## Li<sub>4</sub>O<sub>6</sub>PbPd [C2, no. 5]
r2SCAN results
bulk over shear modulus: 2.08
longitudinal sound speed: 4.96 km/s
transverse sound speed: 2.69 km/s
mean sound speed: 3.00 km/s
Debye temperature: 414 K
minimum lattice thermal conductivity: 1.2 W/(m K)

## Ag<sub>3</sub>FrO<sub>2</sub> [P-3m1, no. 164]
r²SCAN+rVV10 results
electron density of states mass: 1.4 m_e
effective density of conduction states at 300 K: 4.2e+19 per cm³
distance to the next conduction band: 1.56 eV
hole mass: 0.91 m_e
hole density of states mass: 1.7 m_e
effective density of valence states at 300 K: 5.8e+19 per cm³

## Cl<sub>9</sub>Cs<sub>3</sub>Mg<sub>2</sub>Sn [P-3m1, no. 164]
r²SCAN+rVV10 results
electron density of states mass: 0.47 m_e
effective density of conduction states at 300 K: 8.1e+18 per cm³
distance to the next conduction band: 0.44 eV
hole mass: 2.0 m_e
hole density of states mass: 4.9 m_e
effective density of valence states at 300 K: 2.8e+20 per cm³

## GaMoO4F [P4/nmm]
r2SCAN results
elastic constant (C11): 233 GPa
elastic constant (C12): 82.9 GPa
elastic constant (C13): 62.4 GPa
elastic constant (C33): 135 GPa
elastic constant (C44): 39.8 GPa
elastic constant (C66): 50.9 GPa

## H<sub>8</sub>O<sub>8</sub>SnSr<sub>2</sub> [P2<sub>1</sub>/c, no. 14]
r2SCAN results
elastic constant (C44): 37.5 GPa
elastic constant (C55): 27.9 GPa
elastic constant (C66): 34.2 GPa
elastic constant (C15): 1.9 GPa
elastic constant (C25): 2.2 GPa
elastic constant (C35): 7.9 GPa

## L12 AgCu<sub>3</sub> [Pm-3m, no. 221]
r2SCAN results
mean phonon frequency (Cu): 149 cm-1
mean phonon frequency (Ag): 140 cm-1

## AlCoTa [P-62m, no. 189]
r2SCAN results
interband ε2 (3 eV): 24
interband ε2 (5 eV): 9.4

## CuOSZn [P3m1, no. 156], (11-20) slab, thickness t = 6.6 Å
MACE-MPA-0 (machine-learned potential) results
surface energy: 0.39 J/m2

## ordered Hg<sub>0.25</sub>Zn<sub>0.75</sub>S [Pmn2<sub>1</sub>, no. 31]
r2SCAN results
static dielectric constant: 10.4

## InLaO<sub>4</sub>Sr [Pca2<sub>1</sub>, no. 29], H in an interstitial position (H<sub>i</sub>)
r²SCAN with HSE06 band edges results
transition level above valence band (+1/-1): 3.08 eV
transition level below conduction band (+1/-1): 1.22 eV

## RbK2PdF6 [P21/c]
r2SCAN results
mean Bader charge (Rb): 0.91 e
mean Bader charge (K): 0.90 e
mean Bader charge (Pd): 1.60 e
mean Bader charge (F): -0.72 e

## Fr<sub>2</sub>GeS<sub>3</sub> [C2/m, no. 12]
r²SCAN+rVV10 results
distance to the next valence band: 0.00 eV

## CuLiO<sub>4</sub>Sb [Imma, no. 74]
r2SCAN results
energy above hull: 41 meV/atom
cohesive energy: 4.27 eV/atom
density: 5.34 g/cm³
formation energy with spin-orbit coupling: -1.497 eV/atom

## CPuRu<sub>3</sub> [Pm-3m, no. 221]
r2SCAN results
magnetic moment: 0.00 μB/atom

## Rb4NaCu3F12 [I4/mmm]
r2SCAN results
hole mass (in the ab plane): 0.73 m_e
hole mass (along c): 3.5 m_e

## KMnS<sub>3</sub>U [Cmcm, no. 63]
r2SCAN results
states at the Fermi level: 0.19 per eV per atom

## FO<sub>12</sub>Se<sub>4</sub>Y<sub>3</sub> [P6<sub>3</sub>, no. 173], T = 300 K
r2SCAN results
lattice thermal conductivity: 1.1 W/(m K)
isotopically pure lattice thermal conductivity: 1.1 W/(m K)
lattice thermal conductivity in 100 nm grains: 0.97 W/(m K)
lattice thermal diffusivity: 0.54 mm²/s
isochoric heat capacity: 2.03 MJ/(m³ K)
heat capacity weighted anharmonic linewidth percent of frequency: 3.6

## BRu [I4<sub>1</sub>md, no. 109]
r2SCAN results
resistivity from phonons at 300 K (in the basal plane): 26.74 μΩ cm
resistivity from phonons at 300 K (along c): 34.30 μΩ cm
electron-phonon coupling constant λ: 0.578
electrons' mean free path at 300 K: 4.016 nm

## Cd<sub>2</sub>F<sub>9</sub>K<sub>3</sub>Pd [P-3m1, no. 164]
HSE06 results
calculated least direct gap: 3.82 eV

## AlO<sub>9</sub>V<sub>3</sub> [C2/c, no. 15], Mn substituting for vanadium (Mn<sub>V</sub>), Wyck. 4e, frac. coords [0, 0.49, 0.25]
HSE06 results
remark: further charges may be stable
transition level above valence band (+1/0): 0.77 eV
transition level below conduction band (+1/0): 3.13 eV
transition level above valence band (0/-1): 2.38 eV
transition level below conduction band (0/-1): 1.52 eV

## α-Ti [P63/mmc]
r2SCAN results
bulk modulus: 118 GPa
observed: bulk modulus 108.4 GPa (α)

## CaAu3AlSn [C2/c]
r2SCAN results
states at the Fermi level per eV per atom of its element (Ca 3d): 0.25
states at the Fermi level per eV per atom of its element (Au 5d): 0.054
states at the Fermi level per eV per atom of its element (Al 3p): 0.23
states at the Fermi level per eV per atom of its element (Sn 5s): 0.053
states at the Fermi level per eV per atom of its element (Sn 5p): 0.52

## Al<sub>4</sub>RuSc<sub>5</sub> [P4/mmm, no. 123]
PBEsol results
lowest optical phonon at the zone centre (negative if imaginary): 87.38 cm⁻¹
resistivity from phonons at 300 K (in the basal plane): 22.49 μΩ cm
resistivity from phonons at 300 K (along c): 27.82 μΩ cm
electron-phonon coupling constant λ: 0.179
electrons' mean free path at 300 K: 10.47 nm

## Li2FeSi4O10 [P-1]
r²SCAN+U results
calculated band gap: 2.80 eV

## Cu<sub>2</sub>Ni [C2/m, no. 12]
PBEsol results
remark: without LO-TO splitting
highest zone-center phonon: 282 cm-1

## Ni<sub>3</sub>Sc [R-3m, no. 166]
r2SCAN results
remark: metallic, and in good metals electrons carry most of the heat
bulk over shear modulus: 2.34
longitudinal sound speed: 6.08 km/s
transverse sound speed: 3.17 km/s
mean sound speed: 3.55 km/s
Debye temperature: 451 K
minimum lattice thermal conductivity: 1.3 W/(m K)

## C36 Laves phase HfZn<sub>2</sub>
r2SCAN results
states at Fermi level with spin-orbit coupling: 0.39 per eV per atom
cohesive energy with spin-orbit coupling: 3.27 eV/atom

## MoPd2Pt3 [Cmmm]
r2SCAN results
permittivity at 633 nm (ε1): -13
permittivity at 633 nm (ε2): 47

## As<sub>2</sub>B<sub>3</sub>Sb [I-4m2, no. 119], at 10 GPa
r2SCAN results
calculated band gap: 0.90 eV

## DyCu2Si2 [I4/mmm, No. 139]
LDA results
largest spin moment on one atom: 4.726 μB
observed: ordered moment 8.2 μB (for Dy, neutron powder diffraction)

## Ca5Ga2Bi [I4/mcm]
r2SCAN results
states at Fermi level with spin-orbit coupling: 0.48 per eV per atom

## Cr<sub>3</sub>Na<sub>3</sub>Se<sub>8</sub>Sn [R-3m, no. 166]
r2SCAN results
sizes of spin moments (with spin-orbit coupling, Cr): 2.95 μB
net spin moment (with spin-orbit coupling): 9.00 μB per formula unit